DFT (LDA) gives AgCuAl2 in P-6m2 (remark: without LO-TO splitting) a highest-frequency Γ mode without LO–TO splitting of 299 cm^-1. DFT (PBEsol) gives trigonal BGaNP in P3m1, no. 156 ((0001) in-plane biaxial strain of +3.6%, no out-of-plane cell relaxation) (remark: doubtful: the gap is so narrow that the bands may be inverted) a m_e* of 0.21 m₀. DFT (r2SCAN) predicts that a substitutional N impurity at the O site in hexagonal CdClHO in P63mc, no. 186 (substituted fraction x = 1/8) has a lattice parameter a of 3.677 Å, a unit-cell edge length c of 10.37 Å, an avg. dopant–NN distance of 1.023 Å and a lattice volume change on a per-atom basis of 0.462 %. Boltzmann equation in r2SCAN predicts that cubic Ba2HoO6Sb in Fm-3m, no. 225 (temperature: 300) has a lattice thermal conductivity (κ_xx + κ_yy + κ_zz)/3 at 300 K in r2SCAN of 4.48 W/m·K, a lowest directional κ_L at 300 K (r2SCAN, phonon BTE) of 4.48 W/m·K, a lattice thermal conductivity anisotropy ratio κ_max/κ_min at 300 K (BTE, r2SCAN) of 1.00, an average frequency-normalised phonon broadening at 300 K at the r2SCAN level of 2.2 % and a Wigner coherence term as a fraction of the total lattice thermal conductivity at 300 K (r2SCAN, Boltzmann transport) of 8 %. DFT (PBEsol) gives trigonal AlGaN2 in P3m1, no. 156 a lattice parameter a of 3.147 Å, a unit-cell edge length c of 10.18 Å, a crystallographic density D_x of 4.744 g/cm^3 and an average nearest-neighbor distance of 1.911 Å. MACE-MPA-0 (machine-learned potential) gives tetragonal NbRu2Ta in P4/mmm, no. 123 a frequency of the lowest Γ-point optical mode (negative values denote imaginary frequencies) of 74.54 cm^-1. hybrid DFT (HSE06) gives hexagonal BeCsFS in P-6m2, no. 187 a formation enthalpy of -2.02 eV per atom. r2SCAN+U gives orthorhombic CrCsCuF6 in Imma, no. 74 a crystallographic density D_x of 4.38 g/cm^3 and an energy relative to the most stable decomposition products of -20 meV per atom. PBE+U gives monoclinic Ba2CoO6Sb in C2/c, no. 15 a largest site-resolved magnetic moment of 2.83 Bohr magnetons, a μ_0M of 0.00 T and a min(E_non-FM) − E_FM of -73 meV per magnetic atom. r2SCAN+U predicts that monoclinic BaMn2O9P2 in C2, no. 5 has a crystallographic density D_x of 4.03 g/cm^3. DFT (PBE) gives a substitutional B impurity at the Zn site (site 2 of 4) in rhombohedral MgSSe4Zn4 in R3m, no. 160 (substituted fraction x = 1/12) a theoretical width of the largest electronic gap close to E_F of 1.238 eV and a theoretical ε(lowest unoccupied) − ε(highest occupied) of 0.000 eV. DFT (r2SCAN) predicts that hexagonal Pt2Tl in P63/mmc, no. 194 has a magnetic moment per atom of 0.00 μ_B/atom. PET-OMAD-S+D3(BJ) (machine-learned potential) gives rhombohedral Al2GaN4Sc in R-3m, no. 166 (remark: without LO-TO splitting) a highest-frequency Γ mode without LO–TO splitting of 762 cm^-1. DFT (r2SCAN) predicts that orthorhombic CoFe5P3 in Amm2, no. 38 has a crystallographic density D_x of 7.31 g/cm^3, an energy relative to the most stable decomposition products of 13 meV per atom, an E_coh of 4.59 eV per atom and a DOS(E_F) of 0.34 per eV per atom. As measured, AuSbSr (P63/mmc) has a volume of 27.40 Å³/atom (diffraction). the learned potential PET-MAD, at its own relaxed structure and not DFT's gives hexagonal AuSbSr in P-6m2, no. 187 a volume after relaxation with a machine learning potential of 28.58 Å^3/atom, a MLFF-predicted E_form after MLFF relaxation of -0.978 eV per atom and an energy relative to competing phases from a machine-learning potential at its own optimized geometries of 38 meV per atom. DFT (PBEsol) gives cubic Br4Li3Na in Pm-3m, no. 221 a m_e* of 0.33 m₀.